First-principles data

GGA-PBEsol gives the rhombohedral Zr3N2 (0001) surface (R-3c, no. 167) (thickness t = 7.8 Å) a density of states within about 0.2 eV of the Fermi energy of 0.569 states/eV per atom.

AM05 predicts that tetragonal Ni5Pd2Fe (I4/mmm, no. 139) has a density of states within about 0.2 eV of the Fermi energy of 0.941 states/eV per atom, a near-EF spin polarization of -59.14 % and a highest spin moment of any atom of 2.839 μB.

r²SCAN predicts that the tetragonal Al5Pd2Zr (1 0 0) surface (I4/mmm, no. 139) (thickness t = 8.2 Å) has a density of states within about 0.2 eV of the Fermi energy of 0.403 states/eV per atom.

mBEEF predicts that cubic ZnNiAs (F-43m, no. 216) has a density of states within about 0.2 eV of the Fermi energy of 0.390 states/eV per atom and an average band velocity magnitude at EF of 7.365 10⁵ m/s.

SOGGA11 gives Pd3InSn2 (P-6m2) (at 3 GPa) a density of states within about 0.2 eV of the Fermi energy of 0.467 states/eV per atom.

TM gives monoclinic Bi3AuCo (P21/m, no. 11) (under biaxial strain of +2% in the (001) plane) a density of states within about 0.2 eV of the Fermi energy of 0.610 states/eV per atom.

r²SCAN gives the tetragonal NiCo2B (1 1 0) surface (I-4, no. 82) (thickness t = 11.8 Å) (remark: doubtful: the cells may differ in a second way, such as a distortion that only some of them made, so their differences needn't come from the stated change) a density of states within about 0.2 eV of the Fermi energy of 0.645 states/eV per atom and a near-EF spin polarization of -40.38 %.

r²SCAN predicts that monoclinic V2TaHfC4 (C2/m, no. 12) (+4.5% [100] uniaxial strain) (remark: doubtful: the average over energy may be far from the value at the Fermi level itself, and can even change the other way) has a density of states within about 0.2 eV of the Fermi energy of 0.394 states/eV per atom.

r²SCAN gives tetragonal Co8W (I4/mmm, no. 139) a density of states within about 0.2 eV of the Fermi energy of 1.035 states/eV per atom, a near-EF spin polarization of -31.56 % and a highest spin moment of any atom of 1.758 μB.

MVS predicts that cubic Ir3V (Pm-3m, no. 221) has a density of states within about 0.2 eV of the Fermi energy of 0.483 states/eV per atom and an average band velocity magnitude at EF of 5.011 10⁵ m/s.

SCAN+rVV10 gives SnGe2Pb5 (R3m) a density of states within about 0.2 eV of the Fermi energy of 0.227 states/eV per atom.

Measurements on FeO (Fm-3m) find an ordered moment of 4.03 μB (for Fe, for the composition Fe₀.₉₉O, at 8 K, by neutron diffraction, on a powder). LDA gives hexagonal FeO (P63mc, no. 186) (cell parameters taken from CoO) a density of states within about 0.2 eV of the Fermi energy of 1.197 states/eV per atom, an average band velocity magnitude at EF of 1.787 10⁵ m/s, a near-EF spin polarization of -36.78 % and a highest spin moment of any atom of 1.805 μB.

TM gives orthorhombic ZnAu2Ba2 (Immm, no. 71) a density of states within about 0.2 eV of the Fermi energy of 0.504 states/eV per atom.

LDA predicts that rocksalt GaTe (Fm-3m, no. 225) (+0.75% [001] uniaxial strain) has a density of states within about 0.2 eV of the Fermi energy of 0.380 states/eV per atom, an average band velocity magnitude at EF of 11.91 10⁵ m/s, an elastic strain energy of 0.253 meV atom⁻¹ and a uniaxial stress σ (positive in tension) of 0.523 GPa.

r2SCAN+rVV10 predicts that cubic Ga2IrCu (Fm-3m, no. 225) has a density of states within about 0.2 eV of the Fermi energy of 0.376 states/eV per atom and an average band velocity magnitude at EF of 8.408 10⁵ m/s.

GGA-PBEsol predicts that tetragonal Zn2Pt3Ta (P4/mmm, no. 123) (cell parameters taken from VPt3Zn2) has a density of states within about 0.2 eV of the Fermi energy of 0.315 states/eV per atom.